DFT results

| compound | symmetry | case | functional | remark | result | observed |
|---|---|---|---|---|---|---|
| NbCoSe2 | P-4m2 | (001) plane strained biaxially by +1.2% | DFT (LDA) | - | magnetization M 0.03 μ_B/atom | - |
| Al4AsS3 | I4/mmm | - | DFT-HSE06 | - | mean atomic volume 17.2 Å³/atom | - |
| ZnSn(SO4)3 | R3c | - | DFT-r2SCAN | - | electric field gradient (EFG) V_zz at sulfur nuclei -3.87 ×10²¹ V/m²; EFG asymmetry (S) 0.44; S quadrupolar coupling magnitude 6.49 MHz; position of the highest-frequency peak in the sulfur NQR spectrum 3.35 MHz | - |
| Mg3NiPd2 | P-3m1 | - | DFT-r2SCAN | - | spin polarization P at the Fermi energy -12 % | - |
| HoCr6Ge6 | Amm2 | - | DFT-r2SCAN | - | vibrational free energy at 50 K 33 meV per atom; vibrational free energy at 100 K 30 meV per atom; vibrational free energy at 200 K 13 meV per atom; vibrational free energy at 298 K -15 meV per atom; vibrational free energy at 600 K -143 meV per atom; vibrational free energy at 1000 K -372 meV per atom | - |
| chalcopyrite CuGaSe2 | I-42d | - | r2SCAN + spin-orbit coupling | The undoped crystal's own electrons and holes change the coefficient by 10 μV/K or more up to 10¹⁸ per cm³ at 600 K and up to 10¹⁹ at 900 K, and the second set's often at heavier doping and lower temperature too. Those values, of which some even have their sign reversed, hang on the gap, and on giving electrons and holes the same relaxation time. r2SCAN usually makes a gap too narrow. HSE06 gives these bands a gap of 1.30 eV | S (undoped, τ ∝ 1/DOS, 300 K) -899 μV K⁻¹; S (undoped, τ ∝ 1/DOS, 600 K) -436 μV K⁻¹; S (undoped, τ ∝ 1/DOS, 900 K) -275 μV K⁻¹ | - |
| double perovskite Ca3TeO6 | - | neodymium incorporated on the calcium sublattice (Nd_Ca), lattice site 4e (0.23, 0.05, 0.74), growth environment where the defect forms most readily | r2SCAN with HSE06 band edges | - | formation energy (E_F = E_g/2) -0.10 eV | - |
| quaternary Heusler MnFeCoGe | - | - | DFT-r2SCAN | - | saturation magnetisation μ_0M_s 1.71 T; spin polarization P at the Fermi energy -53 % | saturation moment per atom 0.95 μB (quaternary Heusler, Y type, quoted from earlier experiment) |
| AgAlS2 | Pna21 | (010) surface, 15.7 Å thick layer | DFT-HSE06 | - | specific surface energy 0.47 J m-2 | - |
| ZnTi(SO4)3 | R3c | negative charge carriers (e⁻) | HSE06 + spin-orbit coupling | - | peak thermoelectric power factor per relaxation time at 300 K 10 ×10¹⁰ W/(m K² s); peak thermoelectric power factor per relaxation time at 600 K 8.9 ×10¹⁰ W/(m K² s); peak thermoelectric power factor per relaxation time at 900 K 7.5 ×10¹⁰ W/(m K² s) | - |
| TlIn5S6 | P21/m | - | DFT-HSE06 | - | calculated band gap E_g 1.65 eV | - |
| TlGeS2 | Pnma | small hole polaron | r2SCAN+rVV10 | - | E_trap 0.23 eV; level position above the VBM 1.18 eV; distortion energy E_dist 0.95 eV; hopping barrier 0.10 eV | - |
| Cd4Zn3S5Te2 | R3m | (0001) plane strained biaxially by +0.5% | DFT-r2SCAN | - | lowest optical phonon frequency at Γ (imaginary shown as negative) 17.86 cm-1 | - |
| KGd(SO4)2·H2O | P21/c | - | DFT-r2SCAN | - | E_above_hull 0.0 meV per atom; cohesive energy per atom 4.75 eV atom⁻¹; density 3.53 g/cm^3 | K2Gd2(SO4)4(H2O)2 (phase not stated): density 3.503 g/cm³ (289 K) |
| SnGe2Sb | I41/a | - | r2SCAN+rVV10 | - | density 5.71 g/cm^3; E_hull (compound itself excluded from the hull) 66 meV per atom; cohesive energy per atom 3.54 eV atom⁻¹; DOS at E_F 0.01 per eV per atom | - |
| NaCl-type NaI | - | - | DFT-r2SCAN | - | length of lattice vector a 6.476 angstrom | a = 6.47 Å (fcc, 298 K) |
| Mn2HfSe4 | P4122 | - | DFT-HSE06 | - | calculated E_g (direct) 1.26 eV; calculated electronic band gap E_g with SOC included 1.11 eV | - |
| BaIrGe | P4/nmm | - | DFT-PBEsol | - | mean atomic volume 27.4 Å³/atom | - |
| Zr2Co | I4/mcm | - | HSE03 | - | lowest optical phonon frequency at Γ (imaginary shown as negative) 91.80 cm-1 | - |
| Y2MgZrO6 | P21/c | negative charge carriers (e⁻) | HSE06 + spin-orbit coupling | - | peak thermoelectric power factor per relaxation time at 300 K 4.5 ×10¹⁰ W/(m K² s); peak thermoelectric power factor per relaxation time at 600 K 10 ×10¹⁰ W/(m K² s); peak thermoelectric power factor per relaxation time at 900 K 15 ×10¹⁰ W/(m K² s) | - |
| K2Si4O9 | P63/m | - | DFT-r2SCAN | - | magnetization M 0.00 μ_B/atom | - |
| Li4BiSc3S8 | R-3m | - | r2SCAN shifted to the HSE06 gap | - | calculated blueshift of the absorption onset from the bandgap 0.68 eV; photon energy hν at the 10 per micron onset of direct absorption 3.38 eV; linear absorption coefficient (direct transitions, 589 nm) 0.00 per μm; ideal solar cell efficiency η (thickness L = 0.5 μm, direct absorption) 3.4 % | - |
| Th2S3-type Ti2O3 | - | (100) surface, terminated by O over Ti, from the bulk band edges | r2SCAN+U | - | surface ionization potential 4.63 eV | - |
| SrS2 | C2/c | - | r2SCAN+rVV10 shifted to the HSE06 gap | - | calculated blueshift of the absorption onset from the bandgap 0.53 eV; photon energy hν at the 10 per micron onset of direct absorption 3.28 eV; linear absorption coefficient (direct transitions, 589 nm) 0.00 per μm; ideal solar cell efficiency η (thickness L = 0.5 μm, direct absorption) 5.6 % | - |